Computed values

At the r²SCAN level, the Ga_Al defect (5-fold site) in Al3MgBa2Ge4 (C222) (1 in 9) shows a unit-cell edge length a of 6.729 angstrom, a lattice parameter b of 6.742 angstrom, a c of 10.30 angstrom, a mean distance between the dopant and its 5 nearest neighbours of 2.672 angstrom and a ΔV_atom/V_atom of 0.030 %.
According to r2SCANh, Hg2SO4 (P2/c) has a unit-cell edge length a of 6.306 angstrom, a lattice parameter b of 4.452 angstrom, a c of 8.389 angstrom and a unit cell parameter beta of 92.31 deg. Experimentally, it has a = 6.28, b = 4.427, c = 8.367 Å (X-ray diffraction, on the paper's own axes).
According to r²SCAN, Nb2CaSrO6 (Pmn21) (+0.75% uniaxial strain along [010]) has a unit-cell edge length a of 7.967 angstrom, a lattice parameter b of 5.712 angstrom, a c of 5.597 angstrom, a mass per unit volume of 5.339 g/cc, a mean NN distance of 2.124 angstrom and a minimum first-shell distance around Sr of 2.543 angstrom.
According to r²SCAN, Cu6Ir (R-3m) (+1% uniaxial strain along [0001]) has a unit-cell edge length a of 4.070 angstrom, a c of 17.69 angstrom, a mass per unit volume of 11.26 g/cc, a mean NN distance of 2.446 angstrom, a minimum first-shell distance around Ir of 2.531 angstrom and a largest Ir–ligand distance in the first coordination shell of 2.859 angstrom.
At the HSE06 level, tetragonal CdP2 shows a unit-cell edge length a of 5.323 angstrom and a c of 19.860 angstrom. As measured, it has a = 5.29, c = 19.74 Å (tetragonal, ZnP2 type).
At the r²SCAN level, ε-CoSi (+1% uniaxial strain along [111]) shows a unit-cell edge length a of 4.390 angstrom, a mass per unit volume of 6.832 g/cc, a mean NN distance of 2.296 angstrom, a minimum first-shell distance around Si of 2.291 angstrom, a largest Si–ligand distance in the first coordination shell of 2.736 angstrom and a strain averaged over the two transverse directions of -0.266 %. Measurements on unstrained CoSi (FeSi type (B20), P213) find a = 4.44 Å. Measurements on unstrained CoSi (FeSi type, P213) find a density of 6.506 g/cm³.
At the r²SCAN level, Pt2Mo-type Ni2V (+1.2% biaxial strain in the (001) plane) shows a unit-cell edge length a of 2.533 angstrom, a lattice parameter b of 3.573 angstrom, a c of 7.474 angstrom, a mass per unit volume of 8.264 g/cc, a mean NN distance of 2.477 angstrom and a minimum first-shell distance around Ni of 2.477 angstrom. In the lab, Ni2V (Immm) shows a = 2.559, b = 3.549, c = 7.641 Å (diffraction, on the paper's own axes).
At the PBEsol level, a (110) film of AgAuCaSr (about 8 Å thick) shows a unit-cell edge length a of 5.235 angstrom, a lattice parameter b of 7.403 angstrom, a mean NN distance of 3.091 angstrom and a separation of the outermost nuclei along the surface normal of 5.517 angstrom.